DFT results

According to PBEsol, LiBSiO$_4$ (I-4, #82) (at 5 GPa) has a lowest optical phonon frequency at Γ (imaginary shown as negative) of 270.3 cm⁻¹, a Tr(κ$_L$)/3 at 300 K of 32.10 W m-1 K-1, a κ$_L$ (⊥ c, 300 K) of 32.11 W m-1 K-1, a κ$_L$ along the c axis at 300 K of 32.08 W m-1 K-1 and a direction-averaged lattice contribution to the thermal conductivity at 300 K with every element isotopically pure of 32.76 W m-1 K-1.
At the r2SCAN (Freysoldt) level, three-coordinate oxygen vacancy neighboring tin and niobium in the polar HfO$_2$ polymorph at a relative chemical potential Δμ(O) of −2 eV shows an energy depth of the first captured electron of 3.05 eV, a vertical trap depth of the first electron of 4.44 eV and an E$_b$ of -0.0113 eV.
At the PBE level, BaSrZr$_2$O$_6$ (Imm2, #44) (compare: mixture) shows a V$_{atom}$ (PBE) of 14.63 A^3/atom and a ΔE$_f$ (PBE) of -3.274 eV per atom.
At the PBEsol level, rutile SnO$_2$ shows a lowest optical phonon frequency at Γ (imaginary shown as negative) of 102.2 cm⁻¹, a Tr(κ$_L$)/3 at 300 K of 37.19 W m-1 K-1, a κ$_L$ (⊥ c, 300 K) of 31.37 W m-1 K-1, a κ$_L$ along the c axis at 300 K of 48.82 W m-1 K-1 and a direction-averaged lattice contribution to the thermal conductivity at 300 K with every element isotopically pure of 39.16 W m-1 K-1. In the lab, it shows a thermal conductivity of 30.3 W/(m K) (ceramic, 311 K, 98% SnO2, bulk density 6.62 g/cm3), a thermal conductivity of 55 W/(m K) (rutile, in the basal plane) and a thermal conductivity of 98 W/(m K) (along c, 300 K).
According to r2SCAN, ZnBe$_2$MoN$_4$ (P2$_1$, #4) has a magnetization M of 0.00 μB/atom.
According to PBE, HgZn4Se4Te (Imm2) has a computed direct band gap of 0.366 eV.
At the PBEsol level, PtZnGe (P4$_2$/mmc, #131) shows a ΔH$_f$ of -0.39 eV per atom.
At the PBEsol level, Bi2CdS4 (Fd-3m) shows a mass density of 5.93 g cm⁻³.
According to r2SCAN, KHCl$_2$ (Pnnm, #58) has a mass density of 1.64 g cm⁻³, an energy above the convex hull of competing phases of 18 meV/atom and an E$_{coh}$ per atom of 2.87 eV per atom.
According to PBE, RuOCl$_2$ (Cmmm, #65) has a ΔH$_f$ of -0.79 eV per atom.
According to HSE06@PBE, NaI (Fm-3m, #225) has a computed direct band gap of 4.653 eV. Experiment gives NaI (Fm-3m) a band gap of 6.0 eV.
According to r2SCAN, CuHgS$_2$ (I-42d, #122) has a photon-energy span of the optically clear window above the lowest-lying plasmon mode of 0.50 eV, a spectral width of the hyperbolic region of 0.00 eV, a C* value in CIELAB colour space of 27, a L* colour parameter of 40, an a* value of -1 and a CIE 1976 colour parameter b* of -27.